DFT results

formula, space group, case, functional, remark, result, experiment
rhombohedral bismuth(III) telluride, R-3m, mobile electrons, r²SCAN + SOC, "The undoped crystal's own electrons and holes change the coefficient by 10 μV/K or more up to 10¹⁹ per cm³ at 300 K, up to 10¹⁹ at 600 K and up to 10²⁰ at 900 K, and the second set's often at heavier doping and lower temperature too. Those values, of which some even have their sign reversed, hang on the gap, and on giving electrons and holes the same relaxation time. r2SCAN usually makes a gap too narrow. HSE06 gives these bands a gap of 0.09 eV", thermopower S with 1e+19 carriers/cm³ at 600 K -40 uV/K; thermopower S with 1e+20 carriers/cm³ at 600 K -96 uV/K, -
cubic diamond (carbon), -, pair made of a carbon self-interstitial and tin at a substitutional site, r2SCAN, Sn_C–C_i(-2) may not be converged, "binding energy (Sn_C[0] + C_i[−2] → (Sn_C-C_i)[−2], isolated defects minus complex) 3.34 eV", -
Ho3Au3Sb4, I-43d, at a temperature of 300 K, r2SCAN, -, median mean free path (MFP) of heat-conducting phonons 39 nm; median velocity of the phonons responsible for heat conduction 1.8 km/s; median lifetime of heat-carrying phonons 24 ps, -
Y3Ir2PtSn3, P-62m, -, r2SCAN, -, R at λ = 450 nm 47 %; R at λ = 550 nm 45 %; R at λ = 633 nm 49 %; R at λ = 650 nm 49 %, -
LaMg3Ag2, P6/mmm, -, r2SCAN, -, ε′(633 nm) -13; Im(ε) at 633 nm 13, -
PtTe2, P-3m1, -, rev-vdW-DF2, -, computed energy gap 0.00 eV, "PtTe2 (layered 1T, P-3m1): band gap = 0.5 eV (monolayer, scanning tunneling spectroscopy)"
Pb3Se2Br2, C2/m, -, r²SCAN+rVV10, -, Bader partial charge averaged over Pb sites 1.03 e; Bader partial charge averaged over Se sites -0.92 e; Bader partial charge averaged over Br sites -0.63 e, -
Sc2Cu2Sn, Cmmm, "(110)-oriented surface, film 15.8 angstroms in thickness", HSE06, -, computed energy gap 0.00 eV, -
Ta3In–amorphous Al2O3 interface, -, -, r2SCAN, a learned potential made the glass, metal work function after separation from the dielectric 4.160 eV; unrelaxed Wad 1.075 J/m2, -
Sr3Pt2O6, C2/c, -, r2SCAN, -, ΔHf -2.05 eV atom⁻¹, -
La3CuGeS7, P63, mobile electrons, HSE06 + SOC, -, thermopower S with 1e+18 carriers/cm³ at 600 K -607 uV/K; thermopower S with 1e+19 carriers/cm³ at 600 K -409 uV/K; thermopower S with 1e+20 carriers/cm³ at 600 K -216 uV/K; thermopower S with 1e+21 carriers/cm³ at 600 K -64 uV/K, -
Sc2InAl, Cmmm, -, r2SCAN, -, plasma frequency 3.78 eV; RMS Fermi velocity 4.58 ×10⁵ m/s; product of electrical resistivity ρ and carrier mean free path λ 17.7 ×10⁻¹⁶ Ω m²; plasma frequency along the direction where it is lowest 3.72 eV; max. plasma freq. 3.82 eV; product of bulk resistivity and mean free path (ρ0λ) along the optimal axis 17.1 ×10⁻¹⁶ Ω m², -
NaCd2AlSe3S, Cm, -, PBEsol, -, static εr 9.1, -
Sc2AlB2, Cmmm, -, r2SCAN, -, Al quadrupolar coupling magnitude 0.731 MHz; highest pure quadrupole resonance frequency of aluminum 0.217 MHz; principal component of the electric field gradient at the boron site 0.72 ×10²¹ V/m²; asymmetry parameter of the electric field gradient at B 0.44; B quadrupolar coupling magnitude 0.704 MHz; highest pure quadrupole resonance frequency of boron 0.363 MHz, -
SrCaCl2Br2, P-1, -, OFR2, -, ΔHf -2.47 eV atom⁻¹, -
Ba2Mg4ZnGa3, P-4m2, -, r2SCAN, -, color coordinate L* 74; CIELAB red-green coordinate a* 4; color parameter b* -4; chroma C* 6, -
Mg2LaPd2, I4/mmm, "(100)-oriented surface, film 10.3 angstroms in thickness", rVV10, doubtful: it includes the strain energy of another functional's geometry, E_surf 1.11 J/m2, -
Na2ScBr5, Cmcm, -, r²SCAN+rVV10, -, computed minimum direct energy gap 3.25 eV, -
Ag4InP10, R3m, "(10-11) surface, ending in Ag2InP over 3 P and, on the other side, ending in AgP3 over 3 P", r2SCAN, -, average surface energy 0.51 J/m2; tensile surface stress averaged over both faces and all in-plane directions 0.3 N/m, -
Co2GeTa4Se12, C2/m, -, r²SCAN+rVV10, -, principal component of the electric field gradient at the cobalt site -4.69 ×10²¹ V/m²; asymmetry parameter of the electric field gradient at Co 0.59; Co quadrupolar coupling magnitude 47.6 MHz; highest pure quadrupole resonance frequency of cobalt 9.82 MHz; principal component of the electric field gradient at the germanium site -2.60 ×10²¹ V/m²; asymmetry parameter of the electric field gradient at Ge 0.65, -
NaBa3BiO6, R-3c, -, r2SCAN, -, "root mean square atomic displacement (O, ∥ c, 298 K) 0.094 Å; 298 K rms displacement ⟨u_⊥c²⟩^(1/2) of oxygen atoms 0.103 Å", -
Ba2AuAs, Fm-3m, -, HSE06, -, lowest zone-center optical phonon frequency (negative if imaginary) 55.70 cm⁻¹, -
palladium ditelluride, Pa-3, -, PET-OMAD-S (machine-learned potential), -, V/N 23.8 Å³ per atom, "PdTe2 (P-3m1): volume = 23.90 Å³/atom (113 K, diffraction)"
Pb3(IO3)2Cl4, C2/c, -, r2SCAN, -, shear modulus G 13.8 GPa; modulus of elasticity in tension 35.7 GPa; Poisson's ratio 0.29; mass density 6.04 g cm⁻³; bulk modulus B 28.2 GPa; elastic anisotropy (universal index) 0.44, -